r2SCAN run on rhombohedral SrCuAu₄Ga₂ in R3̄m finished: real part of the dielectric function at 633 nm = -10, imaginary part of the dielectric constant at a wavelength of 633 nm = 18
r²SCAN shifted to the HSE06 gap run on monoclinic CsPdP₂O₇ in C2 finished: refractive index n (λ → ∞) = 1.75, electronic contribution to the dielectric constant = 3.05, index of refraction at 589 nm = 1.85, optical birefringence (λ → ∞) = 0.207, birefringence value (Δn) at λ = 589 nm = 0.314, lowest photon energy with direct absorption coefficient α_dir ≥ 1 μm⁻¹ = 2.48 eV
PBEsol run on hexagonal TiNbWN₃ in P6̄ finished: lowest optical-branch frequency at the BZ center (negative for an imaginary mode) = 245.6 1/cm
PBEsol run on monoclinic TaWAl₂ in Pm finished: lowest optical-branch frequency at the BZ center (negative for an imaginary mode) = 126.7 1/cm, e-ph coupling constant = 0.318, electron MFP at room temperature = 9.051 nm
PBEsol run on tetragonal AgZn₂GaSe₄ in I4̄2m, -1.2% uniaxial strain along [110] finished: lowest optical-branch frequency at the BZ center (negative for an imaginary mode) = 44.44 1/cm
AM05 run on tetragonal scheelite bismuth orthovanadate, Cd-for-vanadium substitution (Cd_V), 1 in 4 (remark: doubtful: it includes the strain energy of another functional's geometry) finished: substitution energy = 8.82 eV
r2SCAN run on monoclinic PaHfCo₂ in P2₁/m finished: calculated band gap = 0.00 eV
r2SCAN run on SrPt4In6 in I-42m finished: avg. Im ε_inter for λ from 800 to 2500 nm = 12
r²SCAN+U run on rhombohedral Ni₂FeTaO₆ in R3, at 600 K finished: cubic-to-harmonic force ratio in percent at classical thermal displacements = 22, percent of heat-carrying phonon scattering due to four-phonon processes = 8, tunnelling contribution as a percentage of thermal conductivity = 13
r²SCAN+rVV10 run on bilayer with HfSSe on top of WSSe finished: adhesion energy = 15.9 meV/Å², vertical distance between the layers = 3.52 Å, interfacial dipole = 0.0732 eV
PET-MAD-S 1.6 (machine-learned potential) run on trigonal GeSi₆C in P3m1, +1% biaxial strain in the (0001) plane finished: lowest optical-branch frequency at the BZ center (negative for an imaginary mode) = 83.91 1/cm
PBEsol run on Zr2AlC MAX phase in P63/mmc finished: incompressibility = 133 GPa
HISS run on Rh4NiCu5 in P3m1 finished: N(E) within ~0.2 eV of E_F = 0.279 states/eV per atom, spin polarisation of the electronic states near the Fermi level = -11.09 %, largest atomic spin magnetic moment = 1.422 Bohr magnetons
RPBE run on CsCl-type LaAg in Pm3̄m finished: lattice parameter a = 3.883 Å [lab value: a = 3.78 Å (CsCl type, 298 K)]
r2SCAN run on monoclinic Ba₂TiOF₆ in Cc finished: pressure coefficient of the band gap dE_g/dP = -5.5 meV/GPa, calculated band gap volume deformation potential = 0.34 eV, calculated rate of change of the minimum vertical gap with the natural logarithm of volume = 0.47 eV, bulk modulus B = 61.7 GPa
PBEsol run on tetragonal AgCuHgGeS₄ in I4̄, -3% uniaxial strain along [100] finished: energy relative to the unstrained structure = 2.272 meV atom⁻¹, uniaxial stress σ (positive in tension) = -1.102 GPa
r2SCAN run on ilmenite-type CuVO₃ in R3̄ finished: clamped-ion permittivity ε_∞ computed with the r2SCAN functional = 17.57
r²SCAN+rVV10 run on cubic SbAs (antimony arsenide) in P2₁3 finished: calculated direct gap E_g^dir = 0.62 eV, calculated band-gap energy (incl. SOC) = 0.55 eV [lab value: SbAs (R3m): band gap 0 eV (metallic, no gap)]
r²SCAN+U shifted to the HSE06 gap run on monoclinic Fe₃OF₅ in Pm finished: calculated onset energy in excess of the band gap E_g = 1.55 eV, lowest photon energy with direct absorption coefficient α_dir ≥ 10 μm⁻¹ = 3.47 eV, α_dir(589 nm) = 0.10 per μm, theoretical maximum power conversion efficiency of a 0.5 μm thick solar cell from direct absorption = 6.8 %
r²SCAN+rVV10 run on NaLa5Se8 in I-4 finished: mean atomic volume = 26.5 A^3/atom
HSE06 run on In3GaN3Sb in Pmm2 finished: N(E) within ~0.2 eV of E_F = 0.112 states/eV per atom, Voigt–Reuss–Hill shear modulus = 34.91 GPa, Hill Young's modulus E_H = 93.41 GPa, Poisson's ratio ν_H in the Hill approximation = 0.338, aggregate compressional wave velocity V_P = 4.582 km s⁻¹, isotropic aggregate V_S = 2.266 km s⁻¹
r2SCAN run on rhombohedral ZnTeF₆ in R3̄ finished: hull distance = 103 meV atom⁻¹, atomisation energy per atom = 3.39 eV per atom, crystallographic density D_x = 4.44 g cm⁻³, energy of formation including the spin-orbit interaction = -2.252 eV per atom
HSE06 run on Y6PaO12 in R-3 finished: calculated band gap in one spin channel = 5.46 eV
HSE12s run on tetragonal SrNi₂Si₂ in I4/mmm, -3.6% biaxial strain in the (001) plane finished: N(E) within ~0.2 eV of E_F = 0.426 states/eV per atom, energy relative to the unstrained structure = 22.96 meV atom⁻¹, half-trace of the in-plane stress tensor (compression negative) = -5.223 GPa